DFT results

When orthorhombic ordered Ba0.5Sr0.5Ga2O4 (Imm2) (calculated at 600 K) is calculated with r²SCAN, the lattice thermal conductivity κL is 1.3 W/(m K), the κL (isotopically pure) is 1.3 W/(m K), the κ_lat (grain size 100 nm) is 1.2 W/(m K), the thermal diffusivity of the lattice is 0.51 mm²/s, the volumetric specific heat at constant volume is 2.62 MJ/(m³ K) and the heat-capacity-weighted anharmonic linewidth-to-frequency ratio in percent is 6.7.
We ran PBEsol on KBaBi (P-62m) and found that its lowest zone-centre optic mode frequency (negative when imaginary) is 37.40 1/cm.
When tetragonal Y2Ni2B2CN (P4mm) is calculated with r²SCAN, the imaginary part of the interband dielectric function at 0.5 eV is 27, the imaginary part of the interband dielectric function at 0.75 eV is 17, the imaginary part of the interband dielectric function at 1 eV is 15, the imaginary part of the interband dielectric function at 1.25 eV is 19, the imaginary part of the interband dielectric function at 1.5 eV is 16 and the imaginary part of the interband dielectric function at 2 eV is 12.
We ran r²SCAN on Ra4Au3 (C2/m) and found that its (ρλ)_max (worst transport axis) is 46.2 ×10⁻¹⁶ Ω m².
We ran r²SCAN on a substitutional Sn impurity at the Sb site (site 1 of 3) in orthorhombic Ca2TiPd3Sb4 (C222) (1 out of 12) (remark: doubtful) and found that its total spin magnetic moment of the cell is 1.445 μB.
When orthorhombic Ag3Au5 (Pmm2) is calculated with r²SCAN, the imaginary part of the interband dielectric function at 3 eV is 7.1 and the imaginary part of the interband dielectric function at 5 eV is 4.4.
When HfMn4Al8 (I4/mmm) is calculated with r²SCAN, the magnitude of e²qQ/h at the Mn site is 47.8 MHz and the highest-frequency Mn NQR line is 14.3 MHz.
We ran r²SCAN+rVV10 with HSE06 band edges on a substitutional In impurity at the Cd site in monoclinic Cu2CdGeTeSe3 (Cm) (remark: further charges may be stable) and found that its (+1/0) defect level above the top of the valence band is 0.79 eV and its (+1/0) defect level below the bottom of the conduction band is 0.01 eV.
When Al substituting for Ga in MgAu2Ga (P63/mmc) (1 in 8) is calculated with PET-MAD-S 1.6 (machine-learned potential), the energy of substitution is -0.37 eV.
When trigonal HgVSbCl6 (P312) is calculated with r²SCAN+U+rVV10, the magnitude of e²qQ/h at the Sb site is 30.0 MHz, the highest-frequency Sb NQR line is 9.00 MHz, the Vzz(Cl) is -10.8 ×10²¹ V/m², the asymmetry parameter η of the Cl EFG tensor is 0.48, the magnitude of e²qQ/h at the Cl site is 21.4 MHz and the highest-frequency Cl NQR line is 11.1 MHz.
We ran r²SCAN+rVV10 on IrBi2 (Pnnm) and found that its imaginary part of the interband dielectric function at 0.5 eV is 25, its imaginary part of the interband dielectric function at 0.75 eV is 16, its imaginary part of the interband dielectric function at 1 eV is 20, its imaginary part of the interband dielectric function at 1.25 eV is 18, its imaginary part of the interband dielectric function at 1.5 eV is 18 and its imaginary part of the interband dielectric function at 2 eV is 19.
We ran G0W0 from r²SCAN on trigonal LaMg2Bi2 (P-3m1) and found that its τe at 2 eV (G₀W₀) is 1.3 fs, its inelastic mean free path (IMFP) of 2 eV electrons from G₀W₀ is 0.5 nm, its inelastic mean free path (IMFP) of 5 eV electrons from G₀W₀ is 0.7 nm, its G0W0 hole lifetime at 2 eV is 15.8 fs and its hot-hole inelastic mean free path λh at 2 eV from one-shot GW is 6.9 nm.
When triclinic MgTi2Si4O12 (P1) is calculated with r²SCAN+U, the Vzz(Mg) is -2.06 ×10²¹ V/m², the asymmetry parameter η of the Mg EFG tensor is 0.82, the magnitude of e²qQ/h at the Mg site is 9.92 MHz and the highest-frequency Mg NQR line is 2.70 MHz.
When wurtzite zinc telluride is calculated with HSE06, the calculated smallest valence-to-conduction band gap at the same k-point is 2.268 eV. In experiments on ZnTe (P63mc), the band gap is 2.3 eV (nanostructure, micro-photoluminescence of single nanowires at room temperature).
When tetragonal Ti2NbMn3 (P4/mmm) (uniaxial [001] strain of -2.25%) is calculated with SCAN, the E_strained − E_unstrained is 7.836 meV/atom and the uniaxial stress (tension positive) is -8.297 GPa.
We ran r²SCAN on monoclinic calcium tungsten oxide(001) surface (C2/m) and found that its surface energy σ is 0.40 J/m².